According to SCAN, CsCl-type ScAu has a volume of 18.9 Å³/atom. As measured, it has a volume of 19.14 Å³/atom (diffraction). According to HSE06 with spin–orbit coupling, valence-band holes in rocksaline MgMoN2 has a Seebeck coefficient at 900 K (doping 1e+18 per cm³) of 540 μV/K, a Seebeck coefficient at 900 K (doping 1e+19 per cm³) of 347 μV/K and a Seebeck coefficient at 900 K (doping 1e+20 per cm³) of 163 μV/K. According to r²SCAN with spin–orbit coupling, ScZrV2Sb2 (space group I4mm) has a magnetic anisotropy constant of 0.35 MJ/m³ and a magnetic anisotropy energy of 0.13 meV per magnetic atom. At the r2SCAN level, Ba2CaPuO6 (space group C2/m) shows a sizes of spin moments (with spin-orbit coupling, Pu) of 0.03 μB. At the r²SCAN+rVV10 level, AgTeSeCl (space group P21/c, monoclinic) shows a volume of 27.0 Å³/atom. At the r²SCAN+D3(BJ) level, a sheet of TaMoS2Se2 (space group P2/m) (3 layers) shows a cleavage energy of 0.47 J/m2. At the r2SCAN level, tetragonal MnN shows a density of states within about 0.4 eV of the Fermi level of 0.299 states/eV per atom and a largest spin moment on one atom of 3.611 μB. As measured, MnN (θ, tetragonally distorted rocksalt, I4/mmm) has an ordered moment of 3.3 μB (for Mn, 298 K, neutron powder diffraction). According to optB88-vdW, MoPd (space group Pm-3m, cubic) has a density of states within about 0.2 eV of the Fermi level of 1.736 states/eV per atom and a mean Fermi velocity of 3.375 10⁵ m/s.